With r2SCAN meta-GGA, we obtain for NaNO<sub>3</sub> in C2/c a calculated min. direct gap of 3.98 eV.

Calculations on Rb3InP2 in Ibam with HSE06 hybrid DFT yield a calculated min. direct gap of 1.27 eV.

With HSE06 hybrid DFT, we obtain for FeVO3(OH) in Cc a calculated min. direct gap of 2.78 eV and a theoretical density of 4.51 g/cc.

Calculations on monoclinic NaSbS<sub>2</sub> in C2/c with HSE06 hybrid DFT yield a calculated min. direct gap of 1.44 eV. Experimentally, NaSbS2 (alloy, Fm-3m) has a smallest direct gap of 2.0 eV (film, optical absorption).

Calculations on TlCl in Cmcm with HSE06 hybrid DFT yield a calculated min. direct gap of 3.10 eV. Experiment gives TlCl (CsCl structure, Pm-3m) a smallest direct gap of 3.41 eV (4.2 K, X6+ to X6-).

With r2SCAN+rVV10, we obtain for HfLiCsSe<sub>3</sub> in Cmcm a calculated min. direct gap of 1.50 eV.

Calculations on α-Zn<sub>2</sub>BaAs<sub>2</sub> in Pnma with HSE06 hybrid DFT yield a calculated min. direct gap of 0.82 eV and a theoretical density of 5.93 g/cc.

Calculations on Hg<sub>2</sub>AgNaF<sub>6</sub> in R3 with r2SCAN meta-GGA yield a calculated min. direct gap of 0.81 eV.